Simulation summary

At the DFT (LDA) level, rock-salt zirconium carbide ((001) plane strained biaxially by +3%, remaining dimensions unchanged) shows a computed band gap of 0.00 eV.
According to DFT (PBEsol), Sb₃SiZr₂ (No. 11) has a density of 7.34 g/cm³ and a states at Fermi level of 0.28 per eV per atom.
According to DFT (r2SCAN), C₃Ca₂ (No. 139) has an energy of formation of -0.20 eV per atom.
At the DFT (r2SCAN) level, Li₂PPt (No. 194) (wavelength: 633, thickness: 10) shows a chroma C* of 7, a share of sunlight that a flat surface absorbs of 45 %, a transmittance of daylight through a film 10 nm thick of 59 %, a width of the hyperbolic range of photon energy of 0.80 eV and a contrast of the reflectance between polarisations at 633 nm of 48 points.
According to DFT (r2SCAN), F₆LaTl (No. 31) has a computed band gap of 3.57 eV.
At the HSE06@PBE level, Al₂As₃Ga (No. 44) shows a computed smallest direct gap of 2.193 eV.
According to PET-OMAD-S (machine-learned potential), B₆TaV₂ (No. 166) has an energy of formation of -0.75 eV per atom.
According to DFT (LDA), MgZn4S3O2 (Imm2) has a computed band gap of 0.63 eV.
According to PET-OMat-S (machine-learned potential), CLi₂P₂ (No. 139) has a lowest optical phonon at the zone centre (negative if imaginary) of 106.0 cm⁻¹.
At the r2SCAN+rVV10 level, AuCrS2 (R-3m) shows a volume of 18.9 Å³ per atom. Measurements on AuCrS2 (R3m) find a volume of 18.78 Å³/atom (diffraction).
According to r2SCAN+rVV10, Co2O(SO4) (I41/amd) has a largest atomic moment of 2.53 μB.
According to DFT (r2SCAN), copper monosulfide (CuS) (No. 187) has a density of 4.73 g/cm³, an energy above competing phases of 11 meV/atom, a cohesive energy of 3.71 eV/atom and a states at Fermi level of 0.28 per eV per atom. Measurements on CuS (P63/mmc) find a cohesive energy of 670.2 kJ/mol (298 K). Measurements on CuS (covellite, P63/mmc) find a density of 4.682 g/cm³ (298 K, X-ray density).
According to optB86b-vdW, β-SnF2 (P212121) has a volume of 17.3 Å³ per atom. Measurements on SnF2 (P212121) find a volume of 18.11 Å³/atom (diffraction).
At the r2SCAN+rVV10 level, PtSi2P2 (Cc) shows a density of 6.11 g/cm³ and a cohesive energy of 5.08 eV/atom.
According to revPBE+D3(BJ), ordered Ga₀.₅In₀.₅N (No. 160) (remark: doubtful: the gap is so narrow that the bands may be inverted) has a mean electron mass of 0.04 electron masses.
At the hybrid DFT (HSE06) level, NbO₅Ta (No. 10) shows a computed band gap of 3.15 eV.